Compound & Symmetry & System & Theory & Remark & Result & expt. \\
\hline
Ca$_{3}$Sr$_{2}$Ba$_{4}$ & C2/m, No. 12 & - & r²SCAN & - & bulk modulus 11 GPa & - \\
Ag$_{4}$SrBa$_{3}$Se$_{6}$ & Cm, No. 8 & - & GGA-PBEsol & - & lowest optical phonon at the zone centre (negative if imaginary) 37.85 cm⁻¹ & - \\
W2MoCo2Ni7 & C2/m & -1.5% biaxial strain in the (010) plane & r²SCAN & - & density of states within about 0.4 eV of the Fermi level 0.959 states/eV per atom; energy relative to the unstrained cell 6.891 meV/atom; mean in-plane stress, positive in tension -6.404 GPa & - \\
Ba$_{5}$As$_{4}$ & Cmce, No. 64 & - & r2SCAN+rVV10 & - & bulk over shear modulus 1.95; longitudinal sound speed 3.41 km/s; transverse sound speed 1.88 km/s; mean sound speed 2.10 km/s; Debye temperature 192 K; minimum lattice thermal conductivity 0.38 W/(m K) & - \\
MnNdO$_{3}$ & Pnma, No. 62 & at 300 K & r2SCAN+U & - & lattice thermal conductivity (a) 5.4 W/(m K); lattice thermal conductivity (b) 8.0 W/(m K); lattice thermal conductivity (c) 6.2 W/(m K) & - \\
Al$_{3}$CuHf$_{3}$Ge$_{2}$ & P$\bar{6}$2m, No. 189 & - & r²SCAN & - & colour CIELAB (L*) 78; colour CIELAB (a*) 0.00; colour CIELAB (b*) 0.00; colour CIELAB (C*) 0.00 & - \\
ZnRh$_{3}$La$_{6}$ & P2$_{1}$/m, No. 11 & - & r²SCAN & - & resistivity times mean free path along worst axis 56.8 ×10⁻¹⁶ Ω m² & - \\
2H-ZnS & - & +2.25% shear strain between [1-100] and [0001] & Stillinger-Weber (force field) & - & lowest optical phonon at the zone centre (negative if imaginary) 86.42 cm⁻¹ & - \\
Mg$_{3}$K$_{4}$Cl$_{10}$ & I4/mmm, No. 139 & - & r2SCAN+rVV10 & - & energy above hull 18 meV/atom; cohesive energy 3.58 eV/atom; density 2.28 g/cm³ & - \\
Sr2CuZnO2Se2 & P3m1 & - & r²SCAN & - & rms displacement at 298 K (O, c) 0.105 Å; rms displacement at 298 K (O, perpendicular to c) 0.103 Å; rms displacement at 298 K (Se, c) 0.106 Å; rms displacement at 298 K (Se, perpendicular to c) 0.096 Å & - \\
Ba4CaSn3O12 & Im-3m & - & r²SCAN & - & net moment 0.10 μB per atom & - \\
Cu$_{2}$MgYGe$_{2}$ & P$\bar{3}$m1, No. 164 & - & r²SCAN & - & volume 17.1 Å³ per atom & - \\
PuKTeCl$_{2}$ & Cmcm, No. 63 & - & r2SCAN+rVV10 & - & energy of formation -2.03 eV per atom & - \\
ScP & P63/mmc & - & revTPSS & - & volume 19.2 Å³ per atom & ScP (Fm-3m): volume = 18.74 Å³/atom (diffraction) \\
Al$_{3}$CoHf$_{3}$Si$_{2}$ & P$\bar{6}$2m, No. 189 & - & r²SCAN & - & mean Bader charge (Hf) 1.39 e; mean Bader charge (Co) -3.47 e; mean Bader charge (Al) 1.45 e; mean Bader charge (Si) -2.52 e & - \\
Sn$_{2}$BaTe$_{3}$ & P$\bar{3}$m1, No. 164 & - & r2SCAN+rVV10 & - & isochoric specific heat at 298 K 0.195 J/(g K) & - \\
GaRu$_{5}$Y$_{6}$ & Immm, No. 71 & - & r²SCAN & - & resistivity times mean free path along worst axis 24.4 ×10⁻¹⁶ Ω m² & - \\
amorphous 70.8ZnO–12.4Ga$_{2}$O$_{3}$–16.9SiO$_{2}$ (mol%) & - & - & r2SCAN+rVV10 & a learned potential made the glass & electronic dielectric constant 3.48; static dielectric constant 10.8 & - \\
Ba2Ca2Bi2Se & I4/mmm & holes & HSE06 + spin-orbit coupling & - & Seebeck coefficient at 300 K (doping 1e+18 per cm³) 413 μV/K; Seebeck coefficient at 300 K (doping 1e+19 per cm³) 226 μV/K; Seebeck coefficient at 300 K (doping 1e+20 per cm³) 76 μV/K & - \\
CuBa$_{2}$SbO$_{6}$ & I4/mmm, No. 139 & - & r²SCAN & - & volume 13.6 Å³ per atom & - \\
HfMnBa2Se5 & Cmc21 & - & r2SCAN+rVV10 & - & nearest neighbours (Mn–Se) 2.44 Å; nearest neighbours (Hf–Se) 2.60 Å; nearest neighbours (Ba–Se) 3.16 Å & - \\
Bi$_{2}$BaO$_{5}$ & Cmcm, No. 63 & (021) slab, top layer O, then O and Bi & r²SCAN & - & work function 5.04 eV & - \\
PdCoNiS$_{4}$ & Imma, No. 74 & - & r²SCAN & - & field gradient Vzz (Ni) -1.28 ×10²¹ V/m²; field gradient's asymmetry (Ni) 0.19; quadrupole coupling size (Ni) 5.00 MHz; highest NQR line (Ni) 2.52 MHz; field gradient Vzz (Co) -1.75 ×10²¹ V/m²; field gradient's asymmetry (Co) 0.34 & - \\
Y$_{6}$P$_{2}$NS$_{3}$ & C2/m, No. 12 & - & r²SCAN & - & field gradient Vzz (P) -0.47 ×10²¹ V/m²; field gradient's asymmetry (P) 0.33; field gradient Vzz (N) -1.24 ×10²¹ V/m²; field gradient's asymmetry (N) 0.22; quadrupole coupling size (N) 0.613 MHz; highest NQR line (N) 0.493 MHz & - \\
CoBiO$_{3}$ & Pnma, No. 62 & neutral vacant O site (2-fold site), 40-atom cell & HSE & - & net spin moment of the cell 6 μB; largest spin moment on one atom 2.515 μB & - \\
Mo$_{5}$WTa$_{2}$ & Fmmm, No. 69 & - & HSE & - & computed band gap 0.00 eV & - \\
Zn3BeSe4 & I-42m & V on Zn's site, site 4d at 0 0.5 0.25, in the growth that favours it most & r2SCAN with HSE06 band edges & - & formation energy with Fermi level at valence band top (charge +3) 0.65 eV; formation energy with Fermi level at valence band top (charge +2) 0.00 eV; formation energy with Fermi level at valence band top (charge +1) -0.25 eV; formation energy with Fermi level at valence band top (charge 0) 1.24 eV; formation energy with Fermi level at valence band top (charge -1) 4.34 eV; formation energy with Fermi level at valence band top (charge -2) 7.28 eV & - \\
MgRbCl$_{3}$ & Pm$\bar{3}$m, No. 221 & - & GGA-PBEsol & - & lowest optical phonon at the zone centre (negative if imaginary) 67.29 cm⁻¹; mean electronic relative permittivity 2.914; long-wavelength refractive index (mean over directions) 1.707; birefringence (extraordinary less ordinary index) 0.000 & - \\
SnPt$_{2}$Se$_{6}$ & C2/m, No. 12 & - & r2SCAN+rVV10 & - & mean on site force constant (Pt) 304 N/m; mean on site force constant (Sn) 158 N/m; mean on site force constant (Se) 141 N/m & - \\
TmMoO4F & C2/m & Dy on Tm's site, in the growth that favours it most & r2SCAN with HSE06 band edges & - & formation energy with Fermi level in mid gap 0.09 eV & - \\
zinc-blende GeSi & F-43m & Ni on Si's site, in the growth that favours it most & r2SCAN with HSE06 band edges & further charges may be stable & formation energy with Fermi level at valence band top (charge 0) 2.48 eV; formation energy with Fermi level at valence band top (charge -1) 3.07 eV; formation energy with Fermi level at valence band top (charge -2) 4.14 eV; formation energy with Fermi level at valence band top (charge -3) 5.57 eV & - \\
HgBaSe$_{2}$ & Pmc2$_{1}$, No. 26 & (121) slab & r2SCAN+rVV10 & - & surface energy 0.53 J/m² & - \\